According to OFR2, MgAuPtAl (space group F-43m, #216) has a density of states within about 0.2 eV of the Fermi energy of 0.279 states/eV per atom and a mean Fermi velocity ⟨vF⟩ of 11.71 10⁵ m/s.
According to HSE06+SOC, Al0.6875Ga0.3125As0.5Sb0.5/In0.75Al0.25As on InP(001) has a conduction band discontinuity ΔEc (positive if higher in In0.75Al0.25As) of -0.865 eV, a valence band discontinuity ΔEv (positive if higher in Al0.6875Ga0.3125As0.5Sb0.5) of 0.182 eV, a computed band gap Eg of Al0.6875Ga0.3125As0.5Sb0.5 of 1.562 eV and a computed band gap Eg of In0.75Al0.25As of 0.878 eV.
At the r2SCAN meta-GGA level, NaCdP (space group P4/nmm, #129) shows a bulk modulus K of 42 GPa.
At the r2SCAN+rVV10 level, CsNaTiSe3 (space group Cmcm) shows a Bader volume averaged over Cs sites of 39.6 Å^3, a Bader volume averaged over Na sites of 9.6 Å^3, a Bader volume averaged over Ti sites of 10.5 Å^3 and a Bader volume averaged over Se sites of 39.7 Å^3.
At the r2SCAN meta-GGA level, beta-FeP4 (evaluated at temperature T = 300 K) shows a 50% thermal conductivity accumulation frequency at 100 nm grain size of 165 cm⁻¹ and a 90% thermal conductivity accumulation frequency at 100 nm grain size of 281 cm⁻¹.
According to r2SCAN+rVV10 with HSE06 band edges, LaNbO4(010)/ferroelectric orthorhombic HfO2(210) has a valence band discontinuity ΔEv (positive if higher in LaNbO4) of -0.10 eV and a conduction band discontinuity ΔEc (positive if higher in LaNbO4) of -0.88 eV.
At the r2SCAN meta-GGA level, L12 Cu3Ag (evaluated at temperature T = 300 K) shows a median phonon mean free path for heat conduction of 6.7 nm, a median group velocity vg of the heat carriers of 2.4 km/s and a median phonon lifetime (heat-carrying modes) of 2.6 ps.
At the HSE06 hybrid DFT level, TiO(SeO4) (space group Pnma) shows a computed minimum direct band gap of 3.85 eV and a computed band gap in the presence of spin-orbit coupling of 3.85 eV.
At the r2SCAN+rVV10 and r2SCAN level, CdZnTe2 (space group P3m1) shows a frequency of the strongest Raman-active phonon of 126 cm⁻¹, an area fraction of the most intense Raman line in per cent of 63, a scattering efficiency of the strongest Raman-active phonon of 270 ×10⁻⁹ per cm per sr, a Raman scattering efficiency integrated over the whole spectrum of 420 ×10⁻⁹ per cm per sr and an isotropic average of the electronic dielectric tensor of 7.53.
At the HSE06 hybrid DFT level, EuHP4O12 (space group P-1, #2) shows a computed band gap Eg of 3.83 eV.
According to r2SCAN+rVV10, amorphous Sr-doped SiO2 (15 cation % Sr) (remark: a learned potential made the glass) has a mass density (ρ) of 2.667 g/cm3, a Young's modulus (Y) of 63.145 GPa, an average number of nearest neighbors per cation of 4.387, an avg. bond length of 1.848 angstrom and a formation energy of -3.037 eV atom⁻¹.
According to rev-vdW-DF2, SiSe2 (space group Ibam, #72) (-0.75% uniaxial deformation along [100]) (remark: doubtful: it relaxed to a cell whose proportions differ from the given one's by over 8%) has a direction-averaged hole mass mh (harmonic mean) of 1.210 mₑ, a strain energy of 0.053 meV per atom and a σ_uniaxial (tensile > 0) of -0.053 GPa.
At the r2SCAN meta-GGA level, CaAu2GaAl (space group I-4m2) shows an unscreened plasma frequency of 6.16 eV, an RMS Fermi velocity of 8.00 ×10⁵ m/s, a figure of merit ρ0λ of 10.9 ×10⁻¹⁶ Ω m², a smallest principal plasma frequency of 5.25 eV, a maximum plasma frequency of 6.57 eV and a resistivity × MFP along the best axis of 9.61 ×10⁻¹⁶ Ω m².
According to r2SCAN meta-GGA, the (001) surface plane of danburite (CaSi2B2O8) (Si2O2 termination above O) has an occupied surface-state energy relative to the VBM of 0.41 eV, an energy of the lowest unoccupied surface state below the CBM of 0.26 eV and a direction-averaged surface stress (tensile positive) of 0.5 N/m.
According to r2SCAN with HSE06 band edges, a zinc vacancy (VZn) in ordered Cd0.25Zn0.75S (space group P-43m, #215) has an unpaired-spin count for q = +2 of 0.00, an unpaired-spin count for q = 0 of 0.00, an unpaired-spin count for q = -1 of 1 and an unpaired-spin count for q = -2 of 0.00.
At the PBEsol+SOC level, SrAuIn3 (space group I4mm, #107) shows a temperature coefficient of resistivity at room temperature of 0.34 % per K, a specific electrical resistance at 77 K of 3.6 micro-ohm cm, a resistivity of a 8 nm nanowire along the most favorable of the three axes at room temperature of 30 micro-ohm cm, an electronic mean free path λ at room temperature weighted by contribution to the current of 9.0 nm, a τ_Drude (300 K) of 9.9 fs and a Wiedemann–Franz electronic thermal conductivity at room temperature of 44 W/mK.
At the r2SCAN meta-GGA level, Sc5Pt2 (space group Ibam) shows a C_abs/V of a small sphere in water (400–700 nm) of 17 μm²/μm³ and a C_abs/V of a small sphere in water (700–1350 nm) of 5.3 μm²/μm³.
At the r2SCAN meta-GGA level, CaHf3Zr2N6 (space group C2/m, #12) shows a C46 of -8.6 GPa.
According to HSE06 hybrid DFT, CaCu3Ni4V16O48 (space group C2, #5) has a V/N of 13.5 Å³/atom.
According to HSE06 hybrid DFT, RbRuTeO6 (space group P312, #149) has a computed band gap Eg of 2.34 eV.
According to HSE06+SOC, n-type carriers in K2Mg(H2P2O7)2·2H2O (space group P-1, #2) has an absolute Seebeck coefficient S(T = 600 K) at doping level N = 1e+18 cm⁻³ of -500 μV K⁻¹, an absolute Seebeck coefficient S(T = 600 K) at doping level N = 1e+19 cm⁻³ of -304 μV K⁻¹ and an absolute Seebeck coefficient S(T = 600 K) at doping level N = 1e+20 cm⁻³ of -128 μV K⁻¹.
At the r2SCAN meta-GGA level, Ru2AlSi (space group P4/mmm, #123) shows an unscreened plasma frequency of 6.57 eV, an RMS Fermi velocity of 7.11 ×10⁵ m/s, a figure of merit ρ0λ of 9.47 ×10⁻¹⁶ Ω m², a smallest principal plasma frequency of 6.53 eV, a maximum plasma frequency of 6.59 eV and a resistivity × MFP along the best axis of 9.27 ×10⁻¹⁶ Ω m².
According to r2SCAN meta-GGA, the 99Ru Mössbauer spectrum of ZrRu4Al3 (space group P4/mmm, #123) has a ruthenium isomer shift referenced to metallic ruthenium of -0.36 mm/s, a Ru quadrupole interaction eQV_zz of -0.06 mm/s, a Vzz at the Ru nucleus of -0.75 ×10²¹ V/m² and an asymmetry parameter of the electric field gradient at Ru of 0.57.
At the r2SCAN+rVV10 level, Ca3SnTe4 (space group Cmmm, #65) shows an electron effective mass along [001] of 0.33 mₑ, a me*[100] of 0.36 mₑ and an effective electron mass in the b direction of 0.63 mₑ.
At the r2SCAN meta-GGA level, Pr2Ni2In (space group P4/mbm, #127) shows a temperature coefficient of resistivity at room temperature of 0.34 % per K, a specific electrical resistance at 77 K of 10 micro-ohm cm, a resistivity of a 8 nm nanowire along the most favorable of the three axes at room temperature of 47 micro-ohm cm, an electronic mean free path λ at room temperature weighted by contribution to the current of 3.6 nm, a τ_Drude (300 K) of 7.6 fs and a Wiedemann–Franz electronic thermal conductivity at room temperature of 15 W/mK.
At the r2SCAN meta-GGA level, Hf8MoPt2 (space group C2/m, #12) shows a V/N of 20.6 Å³/atom.
According to r2SCAN meta-GGA, Ca4Cu3Zn (space group Pmm2, #25) has an EPC constant λ of 0.27, a Σλ_ν/λ for the three lowest phonon branches (ν = 1–3) of 30 %, a superconducting critical temperature Tc of 0.00 K, an anisotropic superconducting transition temperature of 0.00 K, an electronic heat capacity coefficient renormalised by electron-phonon coupling of 14 mJ/(K² mol of formula units) and a sum of the spin-up and spin-down DOS at the Fermi energy of 0.59 per eV per atom.
According to r2SCAN+rVV10, TlAlO3 (space group Pnma, #62) has a calculated density of 9.05 g/cm3, an energy above the convex hull of competing phases of 29 meV per atom and an E_coh of 5.01 eV atom⁻¹.
At the optB88-vdW level, L12 TiNi3 (space group Pm-3m) shows a V/N of 11.7 Å³/atom. In the lab, TiNi3 (P63/mmc) shows a volume of 11.67 Å³/atom (diffraction).
At the HSE06 hybrid DFT level, TlNiRhCl6 (space group P312, #149) shows a magnitude of the largest Ni magnetic moment within atomic spheres of 1.69 μ_B.
At the r2SCAN+SOC level, CrGeMoO6 (space group P4_2nm, #102) shows an orbital contribution to the Cr magnetic moment with spins oriented along the c axis of -0.028 μ_B, an orbital contribution to the Mo magnetic moment with spins oriented along the c axis of -0.042 μ_B, a Cr orbital moment for magnetization along the a axis of -0.026 μ_B and a Mo orbital moment for magnetization along the a axis of -0.032 μ_B.
At the r2SCAN+U level, MnAuO3 (space group P2_1/m, #11) (evaluated at temperature T = 600 K) shows a size of cubic forces relative to harmonic forces in per cent for classical thermal motion of 20, a four-phonon scattering as a percentage of all scattering of heat-carrying phonons of 10 and an off-diagonal contribution to lattice thermal conductivity in percent of 3.